First-principles data

1. MnRhGa2 (P4/mmm): r2SCAN L* 79, CIELAB a* 0.00, yellowness (b*) -1, C*<sub>ab</sub> 1
2. Mg<sub>5</sub>Au<sub>6</sub>In (Immm, orthorhombic): r2SCAN interband imaginary permittivity ε″ at 0.5 eV 110, interband imaginary permittivity ε″ at 0.75 eV 47, interband imaginary permittivity ε″ at 1 eV 32, interband imaginary permittivity ε″ at 1.25 eV 32, interband imaginary permittivity ε″ at 1.5 eV 39, interband imaginary permittivity ε″ at 2 eV 15
3. MnNiTe<sub>2</sub>O<sub>8</sub> (P-3m1, trigonal): HSE06 (remark: doubtful: the cell is unstable against strain in DFT) C<sub>11</sub> 138.7 GPa, C<sub>12</sub> 184.9 GPa, C<sub>13</sub> 57.23 GPa, C<sub>33</sub> 212.4 GPa, C<sub>44</sub> 22.39 GPa
4. CoNi<sub>5</sub> (Amm2, orthorhombic): r2SCAN enthalpy of formation 0.03 eV/atom
5. Zn<sub>2</sub>PCl (I-42d, tetragonal): r²SCAN shifted to the HSE06 gap n<sub>o</sub>(589 nm) 2.42, refractive index at 589 nm for light polarized along c 2.52
6. Rb3ZnSn4 (Pmmn): r2SCAN mean Bader basin volume V<sub>Bader</sub> of Rb 32.9 Å^3, mean Bader basin volume V<sub>Bader</sub> of Zn 24.6 Å^3, mean Bader basin volume V<sub>Bader</sub> of Sn 46.8 Å^3
7. LaPd<sub>2</sub>Sn<sub>2</sub> (C2/m, monoclinic): r2SCAN interband imaginary permittivity ε″ at 0.5 eV 40, interband imaginary permittivity ε″ at 0.75 eV 29, interband imaginary permittivity ε″ at 1 eV 23, interband imaginary permittivity ε″ at 1.25 eV 19, interband imaginary permittivity ε″ at 1.5 eV 14, interband imaginary permittivity ε″ at 2 eV 11
8. CaZrN<sub>2</sub> (R-3m, rhombohedral), at 300 K: r2SCAN phonon frequency below which 50% of the heat is carried 128 cm^-1, phonon frequency below which 90% of the heat is carried 305 cm^-1
9. Be<sub>2</sub>ZnCdS<sub>4</sub> (Pc, monoclinic): HSEsol lowest zone-center optical phonon frequency (negative if imaginary) 68.62 cm^-1
10. Sc3Ga2 (Immm): a learned potential, on a structure that the potential relaxed and DFT didn't MLIP-relaxed volume (no DFT relaxation) 20.56 Å³/atom, energy of formation ΔE<sub>f</sub> from a machine-learned interatomic potential at the geometry optimized with that potential rather than DFT -0.517 eV/atom, MLP-predicted formation energy with respect to competing phases for a structure relaxed by the MLP only, without DFT 90 meV per atom; vs observed: Sc3Ga2 (I4/mcm): volume = 20.35 Å³/atom (diffraction)
11. Zr<sub>2</sub>S (Pnnm, orthorhombic), at 600 K: r2SCAN upper cut-off frequency enclosing 50% of the integrated spectral thermal conductivity κ(ω) for 100 nm grains 80 cm^-1, upper cut-off frequency enclosing 90% of the integrated spectral thermal conductivity κ(ω) for 100 nm grains 143 cm^-1
12. Cu3(SeO3)2F2 (C2/m): r²SCAN+U+rVV10 nearest-neighbour Se–O distance 1.67 Å, nearest-neighbour Cu–F distance 1.86 Å, nearest-neighbour Cu–O distance 1.95 Å
13. LiAgBi<sub>2</sub>S<sub>4</sub> (P2/m, monoclinic): r²SCAN shifted to the HSE06 gap + SOC theoretical absorption onset relative to the band gap 0.71 eV, direct absorption onset at α = 10 μm⁻¹ 1.79 eV, direct absorption coefficient at 589 nm 28 per μm, theoretical maximum power conversion efficiency of a 0.5 μm thick solar cell from direct absorption 12.6 %
14. CaNi<sub>4</sub>Sn<sub>2</sub> (I4/mcm, tetragonal): r2SCAN crystallographic density D<sub>x</sub> 7.48 g/cm3, formation energy ΔE<sub>cp</sub> relative to the most competing phases -20 meV per atom, energy of cohesion 4.18 eV/atom, N(E<sub>F</sub>) 0.57 per eV per atom
15. HZO (HfZrO<sub>4</sub>) (Pc, monoclinic), Ga substituting for Hf complexed with Y substituting for Hf (GaHf–YHf), an ordered alloy: HSE06 (remark: some electrons of Ga_Hf–Y_Hf(-4) may be the host's own; the host may rearrange around Ga_Hf–Y_Hf(-4); shallow levels aren't counted) lowest stable charge state q<sub>min</sub> -4 e
16. RbCdInBr6 (P312): r²SCAN+D3(BJ)-ATM lowest zone-center optical phonon frequency (negative if imaginary) 34.27 cm^-1, relative permittivity ε<sub>r</sub> (electronic contribution, averaged over directions) 3.093, isotropically averaged refractive index n(λ → ∞) 1.759, n<sub>e</sub> − n<sub>o</sub> -0.137
17. R-3m GeSb2Te4(0001) on P4/nmm BiOF(001): r²SCAN+rVV10 work of separation per unit area 0.31 J/m^2, shortest nearest-neighbour distance across the interface 3.41 Å, interfacial dipole -0.09 eV
18. AsS2 (P-1): r²SCAN + SOC undoped electrical conductivity over relaxation time at 900 K 0.00055 ×10¹⁸ per Ω m s
19. Ca2Pt3Zn4In (P-4m2): r2SCAN (remark: metallic, and in good metals electrons carry most of the heat) Pugh ratio (K/G) 3.65, P-wave velocity V<sub>P</sub> 3.76 km s⁻¹, v<sub>t</sub> 1.68 km s⁻¹, v<sub>m</sub> 1.90 km s⁻¹, Debye temperature θ<sub>D</sub> 212 K, κ<sub>min</sub> 0.56 W/(m K)
20. TlBi<sub>2</sub>Te<sub>4</sub> (R-3m, rhombohedral): r²SCAN+rVV10 total magnetic moment per atom 0.00 μ_B/atom
21. LiPbUS4 (Imma): HSE06 theoretical bandgap 1.60 eV
22. AgMg<sub>2</sub>GaS<sub>4</sub> (I-42m, tetragonal), N substituting for S (NS), in the growth that favours it most: r²SCAN with HSE06 band edges (remark: further charges may be stable) defect formation energy of the +2 charge state for E<sub>F</sub> at the valence band edge 3.65 eV, defect formation energy of the +1 charge state for E<sub>F</sub> at the valence band edge 4.03 eV, defect formation energy of the 0 charge state for E<sub>F</sub> at the valence band edge 3.25 eV, defect formation energy of the -1 charge state for E<sub>F</sub> at the valence band edge 4.35 eV
23. Ti<sub>3</sub>InN (110) [Pm-3m] on RuAl<sub>2</sub> (001) [Fddd]: r²SCAN+rVV10 (remark: this method failed a lab check: work of separation) work of separation per unit area 3.91 J/m^2
24. C<sub>7</sub>H<sub>5</sub>ClO<sub>3</sub> (P2<sub>1</sub>/c, monoclinic): HSE06 theoretical bandgap 3.61 eV